Simulation summary

[r²SCAN, of the electrons alone, at long wavelengths] KSr(CO₃)F (potassium strontium carbonate fluoride) [P6̄m2]: refractive index n = 1.500, optical birefringence = 0.108 [observed: size of the birefringence 0.1049 (at 1064 nm, refractive indices measured at five wavelengths)]
[DFT-r2SCAN] Mg₂Hg₂Al [I4mm]: integrated solar absorptance A_sol of an optically flat surface = 15 %, localized surface plasmon resonance quality factor −ε_1/ε_2 at 350 nm = 2.92, spectral reflectance at 350 nm = 84 %, visible light transmission (VLT) at 10 nm film thickness = 13 %, reflectivity difference ΔR between polarisations at λ = 350 nm = 0 points, ω_p,mid/ω_p,max (principal values) = 1
[DFT-r2SCAN] KCo₃O₆ [P3̄1m]: enthalpy of formation = -1.38 eV atom⁻¹
[DFT-r2SCAN] CuGeTeO₆ [Pc]: largest local moment = 0.71 μ_B, spontaneous magnetization = 0.00 T, energy advantage of parallel spin alignment over the best alternative arrangement = -2 meV per magnetic atom
[DFT-PBE] Ir₂Pd [I4/mmm], neutral palladium vacancy defect, supercell size: 27 atoms, chemical potential limit: Pd-rich: defect formation energy = 1.59 eV
[DFT-r2SCAN] EuIrGa3 [I4mm]: enthalpy of formation = -0.62 eV atom⁻¹
[DFT-r2SCAN] CoAlO3 [R3c]: bulk modulus B = 265 GPa
[DFT-HSE06] SnBr₂ (tin(II) bromide) [Pnna]: calculated min. direct gap = 2.89 eV [observed: SnBr2 (Pnma): band gap 3.5 eV (single crystal, 300 K, optical absorption)]
[VASP (PBEsol with hybrid band edges)] ZnSe with 50% ZnTe, doped with 10^16.89 cm⁻³ N, grown at 1000 °C with anion share 0.31: log10 hole carrier concentration (cm-3) = 16.85, log10 of the compensating charge density in cm⁻³ = 15.01, log10 of the solubility limit in cm⁻³ = 17.19, supersaturation Δμ = -0.144 eV
[DFT-HSE06] ZrNI (zirconium nitride iodide) [P4₂/nmc]: calculated min. direct gap = 2.35 eV
[DFT-PBEsol] SnSi3Ge4 [R3m], neutral Ge vacancy (site 1 of 4), 32-atom cell: electronic DOS in a window of about ±0.4 eV centered on the Fermi energy = 0.178 states/eV per atom
[r²SCAN+rVV10] Ba₃(BO₃)As [P6₃/mmc]: enthalpy of formation = -2.58 eV atom⁻¹
[DFT-HSE06] NaClF₂ [R3̄m]: calculated E_gap = 4.20 eV
[r²SCAN+rVV10] Ra₂BaBr₆ [I4/mmm]: ρ = 5.02 g/cm3, decomposition energy ΔE_d (compound minus competing phases) = 24 meV per atom, atomisation energy per atom = 4.11 eV atom⁻¹
[DFT-HSE06] molybdenite (molybdenum disulfide) [P6₃/mmc]: calculated min. direct gap = 2.08 eV
[CHGNet 0.3.0 (machine-learned potential)] CsCl-type LuAu, biaxial ε_∥ = +1.5%, (001) plane: V/N = 22.2 A^3/atom [observed: unstrained LuAu (Pm-3m): volume 21.35 Å³/atom (diffraction)]